At the r²SCAN+rVV10 level, La₈GeAs₃Te₄ in R3̄m shows an elastic shear modulus of 36.3 GPa, a Young modulus of 91.7 GPa, a Poisson's ratio of 0.26, a mass density of 6.28 g/cm³, a hydrostatic bulk modulus of 64.3 GPa and an A^U of 1.6.

According to r²SCAN+rVV10, CeH₂I₃ in P1̄ has a net magnetization of 0.053 T.

At the DFT-HSE06 level, Sr3LaNi2O8 in Amm2 shows a calculated energy gap for one spin direction of 2.91 eV.

At the r²SCAN+rVV10 level, PBr₃ in Pnma shows a splitting of the top two valence bands of 0.00 eV.

At the DFT-r2SCAN level, Fe in Fm3̄m (at a pressure of 5 GPa) (remark: doubtful) shows a cell volume per atom of 10 Å^3/atom. Measurements on Fe (Fm-3m) at ambient pressure find a volume of 11.58 Å³/atom (diffraction).

According to r²SCAN+rVV10, Ba₂As in P3̄m1 has an energy barrier for interlayer sliding of 0.64 meV/Å^2 and a sliding energy barrier (higher value if there are two interlayer gaps) of 0.64 meV/Å^2.

According to DFT-r2SCAN, Pd₅Cu₂Zn₂ in Cm has a mean Bader basin volume V_Bader of Pd of 15.8 Å³, a mean Bader basin volume V_Bader of Cu of 11.6 Å³ and a mean Bader basin volume V_Bader of Zn of 11.4 Å³.

At the DFT-r2SCAN level, Ni₁₄PtZn in Amm2 shows a zinc electric field gradient (Vzz) of -2.77 ×10²¹ V/m², a magnitude of CQ(Zn) of 8.16 MHz and a highest nuclear quadrupole resonance frequency of zinc of 2.43 MHz.

According to r²SCAN+U+rVV10, KCoScCl6 in C2 has a mean Bader basin volume V_Bader of K of 21.6 Å³, a mean Bader basin volume V_Bader of Co of 10.6 Å³, a mean Bader basin volume V_Bader of Sc of 9.6 Å³ and a mean Bader basin volume V_Bader of Cl of 32.0 Å³.

According to DFT-HSE06, Ca₈Co in Fm3̄m (uniaxial [110] strain of +1.5%) (remark: doubtful) has a DOS within ~0.2 eV of EF of 0.591 states/eV per atom.

According to DFT-PBEsol, Mg₂LaAg in F4̄3m has a resistivity ρ at 300 K of 37 μΩ-cm.

According to DFT-r2SCAN, Ag₈Ga₂Sn in Imm2 has a cell volume per atom of 18 Å^3/atom.